Simulation summary

TlC3H2S (P-1) was studied in r2SCAN, where its E_hull equals 143 meV atom⁻¹, its cohesive energy equals 4.70 eV per atom, its volumetric mass density equals 4.39 g/cc and its formation enthalpy with spin-orbit coupling equals -0.026 eV per atom.

Within r2SCAN, the 119Sn Mössbauer effect in Rh5SnB2 (Immm) is found to have an isomeric shift of Sn referred to CaSnO3 or SnO2 of 1.53 mm/s, a quadrupole splitting ΔEQ of Sn of -1.03 mm/s, a zz component of the Sn electric-field-gradient tensor in its principal axis system of 12.4 ×10²¹ V/m² and a quadrupole asymmetry parameter for tin of 0.10.

Within r2SCAN, La2Ni3CuAs4 (P-4m2) is found to have an elastic stiffness constant C11 of 186 GPa, an elastic stiffness constant C12 of 79.0 GPa, an elastic stiffness constant C13 of 86.1 GPa, an elastic stiffness constant C33 of 184 GPa, an elastic stiffness constant C44 of 64.7 GPa and an elastic stiffness constant C66 of 44.3 GPa.

CeYC2Br2 (Cm) was studied in r2SCAN+rVV10, where its monolayer thickness between outermost atomic centers equals 6.77 Å, its strain ε of the layer when freed from the bulk equals 0.0 %, its basal spacing of the crystal equals 9.91 Å and its closest interlayer contact distance equals 3.86 Å.

Within r2SCAN + SOC, holes in KNaTiO3 (C2/c) is found to have an absolute Seebeck coefficient S(T = 300 K) at doping level N = 1e+18 cm⁻³ of 664 μV/K, an absolute Seebeck coefficient S(T = 300 K) at doping level N = 1e+19 cm⁻³ of 466 μV/K, an absolute Seebeck coefficient S(T = 300 K) at doping level N = 1e+20 cm⁻³ of 270 μV/K and an absolute Seebeck coefficient S(T = 300 K) at doping level N = 1e+21 cm⁻³ of 99 μV/K.

Within r2SCAN+rVV10, LaO(NO3) (Pcca) is found to have a La 5d electron count per atom (filled states) of 1.1, a DOS-weighted average of E − E_VBM over occupied La 5d states of -2.12 eV, a La 4f electron count per atom (filled states) of 0.2, a DOS-weighted average of E − E_VBM over occupied La 4f states of -1.09 eV, a N 2p electron count per atom (filled states) of 1.8 and a DOS-weighted average of E − E_VBM over occupied N 2p states of -8.16 eV.

RuSi2 (Cmce) (at 600 K) was studied in r2SCAN, where its cubic-to-harmonic force ratio in percent at classical thermal displacements equals 17, its percentage contribution of four-phonon processes to the scattering of heat-carrying phonons equals 4 and its percentage contribution of tunneling to thermal conductivity equals 6.

Within r2SCAN, a (101) slab of strontianite (SrCO3) is found to have a γ_surf of 0.5 J/m².

Within r2SCAN+rVV10, the ThIr5(10-10)/LaS(100) interface is found to have an interfacial work of separation of 2.64 J/m², a shortest nearest-neighbour distance across the interface of 2.92 Å and a contact potential across the interface of 3.52 eV.

Tl3InO3 (P21/m) was studied in r2SCAN+rVV10, where its electron DOS effective mass equals 0.47 m_e, its 300 K effective density of conduction-band states NC equals 8.1e+18 cm⁻³, its energy separation between the two lowest conduction bands equals 0.00 eV, its hole effective mass mh* equals 0.69 m_e, its m*_DOS,h equals 2.1 m_e and its effective density of states in the valence band at 300 K equals 7.6e+19 cm⁻³.

HgGaBr4 (P-1) (at 4.5 GPa) was studied in HSE06+D3(BJ) (remark: without LO-TO splitting), where its maximum zone-center phonon frequency (no LO-TO splitting) equals 313 cm⁻¹.

Within r2SCAN, Hf8C5 (R-3m) is found to have a PDOS(EF) of hafnium 5d orbitals per eV per atom of Hf of 0.43 and a PDOS(EF) of carbon 2p orbitals per eV per atom of C of 0.058.

Within r2SCAN, Y2WO6 (P42/mnm) is found to have an energy separation between the two highest valence bands of 0.18 eV.

Cadmium on the zinc site (CdZn) in BaIrZnIn (R3m) (1/8 substitution) was studied in N12, where its mean density of states in a window of roughly ±0.4 eV centred on EF equals 0.602 states/eV per atom.

Within r2SCAN+rVV10, Ca2V2O7 (P-1) is found to have a lattice thermal conductivity along the a axis at 300 K from the Boltzmann transport equation with r2SCAN of 2.58 W/(m K), a b-axis lattice thermal conductivity at 300 K from the Boltzmann transport equation with r2SCAN of 2.11 W/(m K), a lattice thermal conductivity along [001] at 300 K obtained by solving the BTE with r2SCAN force constants of 2.06 W/(m K), a cutoff MFP giving half of the total lattice thermal conductivity at 300 K by the BTE with the r2SCAN meta-GGA of 6.8 nm, a κL (avg., isotopically pure, 300 K, r2SCAN-BTE) of 2.33 W/(m K) and a four-phonon scattering fraction for heat-carrying modes at 300 K from the Boltzmann transport equation with r2SCAN of 14.4 %.

Within r2SCAN, crystalline Ag/a-ZrO2, interfacial oxygen 2 nm⁻² (remark: a learned potential made the glass) is found to have a separated-electrode WF of 5.559 eV and a W_sep (unrelaxed) of 1.724 J/m².

In experiments on AlAs (F-43m), the refractive index is 3.18 (near the band-gap wavelength). zinc-blende AlAs (F-43m) was studied in r2SCAN, where its NLO coefficient d_powder equals 22.2 pm/V, its max. d_SHG (all polarizations parallel) equals 30.4 pm/V, its optical refractive index equals 2.865 and its Miller's ratio equals 0.059 pm/V.

Rb2Ce2TiS6 (C2/m) was studied in r2SCAN+rVV10, where its V/N equals 29 Å³/atom.

Cs2Th(PO4)2 (I41/amd) was studied in r2SCAN, where its electron DOS effective mass equals 0.66 m_e, its 300 K effective density of conduction-band states NC equals 1.3e+19 cm⁻³, its energy separation between the two lowest conduction bands equals 1.11 eV, its hole effective mass mh* equals 2.7 m_e, its m*_DOS,h equals 7.7 m_e and its effective density of states in the valence band at 300 K equals 5.4e+20 cm⁻³.

Within r2SCAN+rVV10 shifted to the HSE06 gap, CdIn2I2Br2 (C2/m) is found to have a refractive index n for 589 nm light polarised almost normal to the a–b plane of 2.56, a refractive index along the b axis at 589 nm of 2.65 and a n(589 nm) at 5° from the a axis of 2.72.

monolayer GaSe on AuIn2(111) was studied in r2SCAN+rVV10, where its Wad (unrelaxed) equals 0.295 J/m², its height of the monolayer above the substrate surface equals 3.112 Å, its contact work function equals 4.211 eV and its change in E_vac after adding the 2D layer equals -0.111 eV.

Within r2SCAN with HSE06 band edges, aluminum on the magnesium site (AlMg) in MgCd2ZnO4 (Imma) (remark: further charges may be stable) is found to have a (+/0) level relative to the valence band maximum of 1.92 eV and a donor ionization energy (+/0) of 0.01 eV.

Experiment gives Cu3SbSe4 (I-42m) a band gap of 0.31 eV (298 K). Cu3SbSe4 (P-43m) was studied in r2SCAN, where its theoretical band-gap energy (incl. SOC) equals 0.00 eV.

B2 ScCd (Pm-3m) was studied in r2SCAN, where its √⟨u²⟩ per Cartesian component for Sc at 298 K equals 0.101 Å and its √⟨u²⟩ per Cartesian component for Cd at 298 K equals 0.114 Å.

ZnSiN2 (R3m) was studied in PBEsol, where its bulk modulus B equals 187 GPa.

In experiments on VCl3 (R-3), the volume is 22.62 Å³/atom (diffraction). VCl3 (C2/m) was studied in rVV10, where its V/N equals 22 Å³/atom.

CoCr2Se4 (C2/m) ((001)-plane biaxial strain: -1.5%) was studied in OFR2, where its total magnetic moment per atom equals 1.0 μB/atom.

Na2Cu3O4 (C2/m) was studied in r2SCAN+U, where its V/N equals 11 Å³/atom.

Within r2SCAN, the random-alloy phase of La0.75Y0.25VO4 (I41/amd) is found to have a mean nearest-neighbor La–O bond distance of 2.50 Å and a mean nearest-neighbor Y–O bond distance of 2.40 Å.

Within r2SCAN with HSE06 band edges, interstitial H in chalcopyrite AgInS2 (I-42d) (in the growth that favours it most) is found to have an E_form (EF at midgap) of 1.04 eV.

Conduction electrons in Sc3GaO6 (Cmc21) was studied in r2SCAN + SOC, where its absolute Seebeck coefficient S(T = 600 K) at doping level N = 1e+18 cm⁻³ equals -835 μV/K, its absolute Seebeck coefficient S(T = 600 K) at doping level N = 1e+19 cm⁻³ equals -636 μV/K, its absolute Seebeck coefficient S(T = 600 K) at doping level N = 1e+20 cm⁻³ equals -438 μV/K and its absolute Seebeck coefficient S(T = 600 K) at doping level N = 1e+21 cm⁻³ equals -239 μV/K.

Measurements on OsTe2 (Pa-3) find a volume of 21.81 Å³/atom (diffraction). Within revPBE, OsTe2 (Pa-3) is found to have a V/N of 23 Å³/atom.